DFT results

With r²SCAN+rVV10, we obtain for C7H11N3O2S (P-1) an avg. Bader vol. (C) of 8.4 Å³, an avg. Bader vol. (H) of 5.1 Å³, an avg. Bader vol. (O) of 14.9 Å³, an avg. Bader vol. (N) of 14.5 Å³ and an avg. Bader vol. (S) of 25.2 Å³. With r²SCAN+rVV10, we obtain for B1 LaBi (100) deposited on tetragonal Ba2Nb5O9 (001) a work of separation W_sep of 0.990 J m-2, a shortest nearest-neighbour distance across the interface of 2.69 Å and a CPD of 0.708 eV. With r2SCAN meta-GGA, we obtain for YLa3 (P-6m2) a K of 26.7 GPa. Calculations on AlPO4 (P21) with r2SCAN meta-GGA yield a frequency of the strongest Raman-active phonon of 261 cm-1, an integrated intensity of the strongest Raman line as a percentage of the total of 29, a scattering efficiency of the strongest Raman line of 17 ×10⁻⁹ per cm per sr, a total Raman scattering efficiency S of 57 ×10⁻⁹ per cm per sr and an isotropic average of the electronic dielectric tensor of 2.09. Experimentally, AlPO4 (P3221) has an electronic permittivity of 2.35 (along c, optical value quoted from Weber's handbook). Calculations on Sc2Se3 (R-3) with r2SCAN meta-GGA yield a highest phonon frequency ω_max of 313 cm-1, a highest LO phonon frequency at Γ of 313 cm-1, a mean phonon frequency of 163 cm-1, a Debye temperature from the mean phonon frequency of 313 K, a largest phonon DOS gap of 0 cm-1 and a zero-point energy of 30.4 meV/atom. With r2SCAN meta-GGA, we obtain for Al3PtSc2 (P63/mmc) (remark: metallic, and in good metals electrons carry most of the heat) a ratio of bulk to shear moduli (K/G) of 1.44, a speed of sound (longitudinal) of 6.31 km/s, a speed of sound (transverse waves) of 3.79 km/s, a Debye-averaged speed of sound of 4.19 km/s, a Debye temperature TD of 483 K and a minimum lattice thermal conductivity of 1.2 W/(m K). Calculations on Cd2ZnFe3 (P4/mmm) with SevenNet-l3i5 (machine-learned potential) yield an E_f of 0.27 eV/atom. Calculations on Ag5YBa2S6 (C2/m) with r2SCAN meta-GGA yield a theoretical bandgap of 1.65 eV. Calculations on Fd-3m LiGa(111) on I4/mmm OsAl2(001) with r²SCAN+rVV10 with HSE06 band edges (remark: this method failed a lab check: a barrier's change between two metals on one substrate) yield an n-SBH of 0.40 eV and a p-SBH of 0.63 eV. Calculations on Sn3Rh4La2As (P-4m2) with r2SCAN meta-GGA yield a CIE L* of 74, a CIE 1976 a* coordinate of -2, a yellowness (b*) of 5 and a colour coordinate C* (CIELAB) of 5. Calculations on Al2GaCuNi2 (P-3m1) with r2SCAN meta-GGA yield an E_f of -0.44 eV/atom. With r²SCAN+U shifted to the HSE06 gap, we obtain for RbFe3(SeO4)2(OH)6 (R-3m) a RI at 589 nm (polarization ⊥ c) of 1.87 and a refractive index nc at 589 nm of 1.82. Calculations on V3Ca2O8 (C2/m) (calculated at 300 K) with r²SCAN+U yield a cubic anharmonic force as a percentage of the harmonic force at classical thermal displacements of 15, a 100 × τ_4ph⁻¹/τ_total⁻¹ for heat-carrying modes of 5 and a percent of lattice heat conduction due to interband phonon tunneling of 10. With r2SCAN meta-GGA, we obtain for IrRuCaP2 (I-4m2) an interband ε2 at 3 eV of 12 and an interband ε2 at 5 eV of 9.8. Calculations on AuCuSe2S2 (P21/m) with r2SCAN meta-GGA yield an E_hull of 49 meV/atom, a cohesive energy (E_coh) of 3.14 eV/atom, a calculated density of 6.27 g/cm^3 and a ΔHf (incl. SOC) of -0.097 eV/atom. Calculations on SnSi3C2Ge2 (P-4m2) with r2SCAN meta-GGA yield an average volume per atom of 16.4 A^3/atom.